Compound	Symmetry	experiment	Functional	Result
holmium orthovanadate (HoVO₄)	I4₁/amd, #141	C33 = 310.5 GPa, C44 = 48.5 GPa, C66 = 16.07 GPa	rev-vdW-DF2	single-crystal elastic constant C33 314 GPa; single-crystal elastic constant C44 47.0 GPa; single-crystal elastic constant C66 18.4 GPa
FeO₄V₂	Fd3̄m, #227	-	r2SCAN	single-crystal elastic constant C33 285 GPa; single-crystal elastic constant C44 71.6 GPa; single-crystal elastic constant C66 71.6 GPa
CaHfGa	P4/nmm	-	HSE06	single-crystal elastic constant C33 76.63 GPa; single-crystal elastic constant C44 20.62 GPa; ν (Hill average) 0.273; polycrystalline longitudinal sound velocity 3.775 km/s; transverse sound velocity vt of the polycrystalline aggregate 2.110 km/s; θD from elastic constants 236.7 K
vanadium aluminum carbide MAX phase	-	-	SCAN	single-crystal elastic constant C33 340 GPa; single-crystal elastic constant C44 158 GPa; single-crystal elastic constant C66 132 GPa
Ag₈Ge	I4/mmm, #139	-	r2SCAN	single-crystal elastic constant C33 123.3 GPa; single-crystal elastic constant C44 41.92 GPa; ν (Hill average) 0.376; polycrystalline longitudinal sound velocity 3.703 km/s; transverse sound velocity vt of the polycrystalline aggregate 1.651 km/s; θD from elastic constants 214.5 K
CaTiB4	P6/mmm	-	HSE06	single-crystal elastic constant C33 365.0 GPa; single-crystal elastic constant C44 149.3 GPa; ν (Hill average) 0.127; polycrystalline longitudinal sound velocity 10.87 km/s; transverse sound velocity vt of the polycrystalline aggregate 7.108 km/s; θD from elastic constants 1073 K
AgAs₂In₃S₂	P4̄m2, #115	-	r2SCAN	single-crystal elastic constant C33 71.51 GPa; single-crystal elastic constant C44 24.75 GPa; ν (Hill average) 0.341; polycrystalline longitudinal sound velocity 4.052 km/s; transverse sound velocity vt of the polycrystalline aggregate 1.993 km/s; θD from elastic constants 223.4 K
Ca2Fe2O5	Pnma	-	r2SCAN+D3	single-crystal elastic constant C33 229 GPa; single-crystal elastic constant C44 67.6 GPa; single-crystal elastic constant C66 64.4 GPa